{"compound": "PtTeSe", "space_group": "P3m1", "method": "r²SCAN+rVV10", "layer strain when freed [%]": -1.9, "layer spacing in the crystal [Å]": 5.14, "shortest contact between layers [Å]": 3.36}
{"compound": "Ca2Pt3Si", "space_group": "#166", "method": "r2SCAN", "states at the Fermi level per eV per atom of its element (Ca 3d)": 0.33, "states at the Fermi level per eV per atom of its element (Pt 5d)": 0.23, "states at the Fermi level per eV per atom of its element (Si 3p)": 0.44}
{"compound": "Zr3PtCu2Al3", "space_group": "#157", "system": "neutral zirconium vacancy, 27-atom cell", "method": "PBEsol", "density of states within about 0.4 eV of the Fermi level [states/eV per atom]": 0.649}
{"compound": "BaPbZn2F8", "space_group": "#82", "method": "r2SCAN", "energy of formation [eV/atom]": -2.95}
{"compound": "AgTe2O6", "space_group": "#162", "method": "r2SCAN", "bulk modulus [GPa]": 77}
{"compound": "Ag4Zn", "space_group": "#12", "method": "r2SCAN", "plasma frequency [eV]": 8.38, "rms Fermi velocity [×10⁵ m/s]": 13.1, "resistivity times mean free path [×10⁻¹⁶ Ω m²]": 9.41, "lowest plasma frequency [eV]": 8.17, "highest plasma frequency [eV]": 8.49, "resistivity times mean free path along best axis [×10⁻¹⁶ Ω m²]": 8.83}
{"compound": "CdHg2ZnS4", "space_group": "#156", "system": "on the lattice of MgHg2ZnS4", "method": "HSE06", "calculated smallest direct gap [eV]": 1.266}
{"compound": "Bi2Sb2S3", "space_group": "#166", "method": "rVV10", "lowest optical phonon at the zone centre (negative if imaginary) [cm⁻¹]": 29.08}
{"compound": "lanthanum calcium oxyborate (Ca4LaO(BO3)3)", "space_group": "#8", "method": "r²SCANh", "volume [Å³/atom]": 12.9, "experimental value": "volume = 13.01 Å³/atom (diffraction)"}
{"compound": "(0 0 1)-oriented W9Au6Si16 surface", "space_group": "#139", "method": "r2SCAN", "surface energy [J/m2]": 1.15}
{"compound": "C5H5CuIN3O2", "space_group": "#14", "method": "r²SCAN+rVV10", "energy of formation [eV/atom]": -0.13}
{"compound": "Sr2TiPbO6", "space_group": "#14", "system": "neutral oxygen vacancy (site 3 of 3), 40-atom cell", "method": "HSE06", "calculated widest gap near the Fermi level [eV]": 2.544, "calculated gap between filled and empty levels [eV]": 2.544}